With r²SCAN+U, at 300 K with vibrations, we obtain for orthorhombic BCrO3 (Pnma, orthorhombic) a r2SCAN+U volume at room temperature including vibrational effects of 9.04 Å³/atom. In the lab, BCrO3 (R-3c) shows a volume of 8.59 Å³/atom (diffraction).